First-principles data

Compound  Symmetry  Case  Functional  Remark  Result  observed
sulvanite-type Cu3VSe4  -  -  PBE  -  mass density 5.42 g/cm3; cohesive energy per atom 3.62 eV/atom; density of states at the Fermi level 0.30 per eV per atom  -
SiH3Cl  Cmc21  -  optB86b-vdW  -  mass density 1.39 g/cm3; decomposition energy ΔEd (compound minus competing phases) 9 meV/atom  -
Mn2PdF6  P-31m  -  r2SCAN  -  calculated direct band gap 0.91 eV  -
YAgS2  P21/c  -  r2SCAN  without LO-TO splitting  highest optical phonon frequency at Γ 329 cm⁻¹  -
Al2ClF5  Cmcm  -  r2SCAN+rVV10  -  mass density 2.41 g/cm3; decomposition energy ΔEd (compound minus competing phases) 98 meV/atom; cohesive energy per atom 5.12 eV/atom  -
Mg5Zn3Ta4O18  P3  -  r2SCAN+rVV10  -  calculated band-gap energy 4.17 eV  -
B2 LuRh  -  -  r2SCAN+rVV10  -  mass density 12.63 g/cm3; cohesive energy per atom 6.23 eV/atom; density of states at the Fermi level 0.31 per eV per atom  -
In3AlAs3Sb  Amm2  -  HSE06  -  calculated band-gap energy 0.61 eV  -
Zr2GaAl3  P63/mmc  -  r2SCAN  -  mass density 5.30 g/cm3; cohesive energy per atom 4.77 eV/atom; density of states at the Fermi level 0.263 per eV per atom  -
PuSBr  Pmmn  -  r2SCAN+rVV10  -  mass density 6.56 g/cm3; decomposition energy ΔEd (compound minus competing phases) 51 meV/atom; cohesive energy per atom 4.76 eV/atom  -
ZnPt(CN)4  P42/mcm  -  r2SCAN  -  volume per atom 19.3 Å³/atom  -
Ra2AcBiO6  Fm-3m  -  HSE06  -  calculated direct band gap 3.84 eV  -
K2ZrMoN4  I-4  -  r2SCAN  -  magnetization M 0.00 μB/atom  -
Ag5Te2S  Fmmm  -  PBE  -  magnetization M 0.00 μB/atom  -
L12 MgAg3  Pm-3m  -1.6% biaxial strain parallel to (001)  r2SCAN  -  volume per atom 17.3 Å³/atom  unstrained MgAg3 (Pm-3m): volume 17.34 Å³/atom (diffraction)
BaCaP2Se6  P21  -  HSEsol  -  E_f -1.10 eV/atom  -
AlSe  Pnnm  -  r2SCAN  -  E_f -0.77 eV/atom  -
Na2LiBP2  P21/c  -  r2SCAN+rVV10  -  calculated band-gap energy 2.04 eV  -
monoclinic GaTe  C2/m  gap: HSE06, wavelength: 589, thickness: 500  r2SCAN+rVV10  -  calculated Kane energy EP of the lowest direct interband transition 0.44 eV  -
MnPCl8  P42/n  -  PBE  -  magnetization M 0.40 μB/atom  -
Pb2PtI6  P21/c  -  r2SCAN+rVV10  -  mass density 7.08 g/cm3; decomposition energy ΔEd (compound minus competing phases) 68 meV/atom; cohesive energy per atom 2.82 eV/atom  -
Mg2SiO4  Fd-3m  +1.6% biaxial strain parallel to (001)  LDA  -  calculated band-gap energy 4.74 eV  unstrained Mg2SiO4 (forsterite, Pnma): optical gap 7.5 eV (single crystal, onset of absorption, possibly excitonic, band gap may be higher, optical transmission)
ZrTaSi2  P4/mmm  -  PW91  -  density of electronic states g(E) within roughly 0.2 eV on either side of the Fermi level 0.540 states/eV per atom; Fermi velocity averaged over the Fermi surface 4.442 10⁵ m/s  -
Ga4AlPAs4  Imm2  (100) surface, 6.0 Å film  HSE06@PBE  -  calculated band-gap energy 0.92 eV  -
NaOH  P212121  -  PBE  -  E_f -1.32 eV/atom  NaOH (Cmcm): formation enthalpy -427 kJ/mol (298 K)
Y3Zn4Te  R-3m  -  r2SCAN  -  E_f -0.74 eV/atom  -
W2IrCu  Pmm2  -  PBE  -  E_f 0.02 eV/atom  -
SrBr2F  I4/mmm  -  r2SCAN+rVV10 with independent particles and HSE06's gap  -  IPA optical dielectric constant 2.91; Abbe value 28.0; polarization anisotropy of the absorption onset 0.20 eV; photovoltaic efficiency limit for an absorber thickness of 500 nm 0.3 %; absorption coefficient at 589 nm 0.00 per μm  -
CsBaZn2Sb4  P4mm  -  r2SCAN+rVV10  -  mass density 5.75 g/cm3; decomposition energy ΔEd (compound minus competing phases) 46 meV/atom; cohesive energy per atom 2.73 eV/atom; density of states at the Fermi level 0.30 per eV per atom  -
EuMg2As2  P-3m1  -  the free ion's multiplets  -  μ_eff (free f ion, 300 K) 7.9 μ_B  -
ZrWAlC  P-6m2  -  PET-OMAD-S (machine-learned potential)  -  bulk modulus B 161 GPa  -
InGaAlP3  Cm  (010) surface, 5.9 Å film  r2SCAN  -  surface energy σ 0.93 J m-2  -